Calculated properties

HSE run on SrCaSn in Pnma finished: calculated least direct gap = 0.67 eV, calculated band gap with spin-orbit coupling = 0.63 eV
HSE06 with spin-orbit coupling run on tetragonal NaInTe2 in I4/mcm, using the r2SCAN-rVV10 relaxed structure finished: calculated least direct gap = 1.52 eV
HSE run on cubic La3Cu3Bi4 in I-43d finished: calculated least direct gap = 0.60 eV
HSE run on monoclinic ScSeS in P2_1/c finished: calculated least direct gap = 1.49 eV, calculated band gap with spin-orbit coupling = 1.23 eV
r2SCAN+rVV10 run on triclinic C18H14F4I2N2S2 in P-1 finished: calculated least direct gap = 3.73 eV, calculated band gap with spin-orbit coupling = 3.69 eV
HSE run on triclinic CoIrSe6 in P-1 finished: calculated least direct gap = 0.39 eV, calculated band gap with spin-orbit coupling = 0.20 eV, calculated least direct gap with spin-orbit coupling = 0.39 eV
HSE run on Cs3TeF8 in I-42m finished: calculated least direct gap = 1.51 eV, calculated band gap with spin-orbit coupling = 1.42 eV
HSE run on orthorhombic Rb3Mg2Br7 in Cmmm finished: calculated least direct gap = 4.73 eV, calculated band gap with spin-orbit coupling = 4.43 eV
HSE run on orthorhombic Sr11InSb9 in Iba2 finished: calculated least direct gap = 1.48 eV, calculated band gap with spin-orbit coupling = 1.28 eV
r²SCAN run on La3Si2O8Cl in C2/c finished: calculated least direct gap = 5.31 eV
HSE run on Li2CdSnS4 in Pmn21 finished: calculated least direct gap = 3.09 eV, calculated band gap with spin-orbit coupling = 3.07 eV, density = 3.39 g/cm³, energy above competing phases = -11 meV/atom; vs observed: band gap = 3.26 eV (orthorhombic), optical gap = 3.26 eV (diffuse-reflectance spectroscopy)
HSE run on bazirite (BaZrSi3O9) finished: calculated least direct gap = 6.58 eV
HSE run on cubic Ag2AlIO6 in Fm-3m finished: calculated least direct gap = 2.05 eV, calculated band gap with spin-orbit coupling = 1.34 eV
r2SCAN+U+rVV10 run on rhombohedral CoWO3(CO3) in R3 finished: calculated least direct gap = 3.26 eV
HSE run on monoclinic C14H12ClCuN2O4 in C2/c finished: calculated least direct gap = 2.29 eV, calculated band gap with spin-orbit coupling = 2.26 eV
HSE run on trigonal Pt3P2S8 in P-3m1 finished: calculated least direct gap = 2.93 eV, calculated band gap with spin-orbit coupling = 2.58 eV
HSE run on triclinic NiV5(PO4)6 in P1 finished: calculated least direct gap = 0.68 eV
r²SCAN run on monoclinic Na3BiV2O8 in P2_1/c finished: calculated least direct gap = 3.13 eV, calculated band gap with spin-orbit coupling = 2.77 eV
HSE run on orthorhombic SbO2 in Pnna finished: calculated least direct gap = 3.30 eV, calculated band gap with spin-orbit coupling = 3.29 eV, calculated least direct gap with spin-orbit coupling = 3.29 eV; vs observed: SbO2 (phase not stated): optical gap = 2.95 eV (UV spectroscopy); SbO2 (Pna21): band gap = 3.26 eV (powder, UV-vis absorption at room temperature)
HSE run on K2NiF4-type Rb2MnF4 finished: calculated least direct gap = 5.03 eV
HSE run on triclinic HoPSeS3 in P-1 (remark: 4f levels left out) finished: calculated least direct gap = 2.52 eV
HSE06+D3 run on alpha-alane (AlH3) finished: calculated least direct gap = 4.07 eV; vs observed: optical gap = 3.72 eV (powder, UV-vis diffuse reflectance absorption edge)
HSE run on tetragonal MnIn3Br5 in I4/mcm finished: calculated least direct gap = 2.27 eV
HSE run on monoclinic MgGeO3 in P2_1/c finished: calculated least direct gap = 4.96 eV; vs observed: MgGeO3 (Pbca): optical gap = 5.68 eV (polycrystal, 295 K, diffuse reflectance)